First-principles data

| crystal | space group | system | functional | result | measured |
|---|---|---|---|---|---|
| defect chalcopyrite zinc aluminum selenide | - | - | PBEsol | elastic constant C33 65.08 GPa; elastic constant C44 36.30 GPa; Poisson's ratio (Hill average) 0.249; longitudinal speed of sound in a polycrystal 4.190 km/s; transverse speed of sound in a polycrystal 2.421 km/s; elastic Debye temperature 279.1 K | - |
| TaWMoP₃ | No. 156 | - | r2SCAN | elastic constant C33 486.0 GPa; elastic constant C44 190.9 GPa; Drude plasma energy (mean over directions) 4.523 eV; Drude plasma energy (in the basal plane) 4.113 eV; Drude plasma energy (along c) 5.249 eV; resistivity times mean free path, ρλ (mean over directions) 12.95 10⁻¹⁶ Ω m² | - |
| ScGaN2 | P3m1 | +1% biaxial strain in the (0001) plane | PBEsol | elastic constant C33 166.6 GPa; elastic constant C44 60.35 GPa; energy relative to the unstrained cell 1.626 meV/atom; mean in-plane stress, positive in tension 2.190 GPa; Poisson's ratio (Hill average) 0.330; longitudinal speed of sound in a polycrystal 6.988 km/s | - |
| CoCuAl3 | P3m1 | - | PBEsol | elastic constant C33 293.2 GPa; elastic constant C44 85.26 GPa; Drude plasma energy (mean over directions) 4.721 eV; Drude plasma energy (in the basal plane) 5.114 eV; Drude plasma energy (along c) 3.814 eV; resistivity times mean free path, ρλ (mean over directions) 15.33 10⁻¹⁶ Ω m² | - |
| Al₂PSb | No. 115 | - | PBEsol | elastic constant C33 100.2 GPa; elastic constant C44 45.11 GPa; Poisson's ratio (Hill average) 0.274; Vickers hardness (empirical estimate) 5.434 GPa; longitudinal speed of sound in a polycrystal 5.734 km/s; transverse speed of sound in a polycrystal 3.202 km/s | - |
| hcp scandium | - | - | PBEsol | elastic constant C33 105.7 GPa; elastic constant C44 32.57 GPa; Drude plasma energy (mean over directions) 3.935 eV; Drude plasma energy (in the basal plane) 3.218 eV; Drude plasma energy (along c) 5.074 eV; resistivity times mean free path, ρλ (mean over directions) 8.749 10⁻¹⁶ Ω m² | C33 107 GPa (hexagonal, single crystal, 298 K), C44 27.2 GPa (α, close-packed hexagonal, single crystal, 300 K) |
| TaRuN | P4/nmm | - | PBEsol | elastic constant C33 466.1 GPa; elastic constant C44 144.6 GPa; Poisson's ratio (Hill average) 0.280; longitudinal speed of sound in a polycrystal 6.246 km/s; transverse speed of sound in a polycrystal 3.454 km/s; elastic Debye temperature 503.4 K | - |
| GaAlN2 | R-3m | - | PBEsol | elastic constant C33 591.6 GPa; elastic constant C44 154.8 GPa; Poisson's ratio (Hill average) 0.206; longitudinal speed of sound in a polycrystal 9.147 km/s; transverse speed of sound in a polycrystal 5.565 km/s; elastic Debye temperature 884.9 K | - |
| SrPd5 | P6/mmm | - | PBEsol | elastic constant C33 249.0 GPa; elastic constant C44 60.32 GPa; Poisson's ratio (Hill average) 0.312; longitudinal speed of sound in a polycrystal 4.637 km/s; transverse speed of sound in a polycrystal 2.425 km/s; elastic Debye temperature 307.8 K | - |
| wurtzite ZnS | P63mc | +1.6% uniaxial strain along [0001] | PBEsol | elastic constant C33 149.1 GPa; elastic constant C44 28.26 GPa; energy relative to the unstrained cell 1.586 meV/atom; uniaxial stress, positive in tension 2.011 GPa; Poisson's ratio (Hill average) 0.305; longitudinal speed of sound in a polycrystal 5.400 km/s | unstrained ZnS (P63mc): C33 140 GPa (single crystal, ultrasonic), C44 28.6 GPa, Poisson's ratio 0.31 (single crystal); unstrained ZnS (phase not stated): longitudinal speed of sound 5.51 km/s |
| Ru₃Ag | No. 123 | - | PBEsol | elastic constant C33 322.4 GPa; elastic constant C44 137.9 GPa; Poisson's ratio (Hill average) 0.298; longitudinal speed of sound in a polycrystal 5.795 km/s; transverse speed of sound in a polycrystal 3.108 km/s; elastic Debye temperature 427.0 K | - |
| In₂AlN₃ | No. 156 | - | PBEsol | elastic constant C33 311.5 GPa; elastic constant C44 52.73 GPa; Poisson's ratio (Hill average) 0.315; Vickers hardness (empirical estimate) 9.687 GPa; longitudinal speed of sound in a polycrystal 6.285 km/s; transverse speed of sound in a polycrystal 3.269 km/s | - |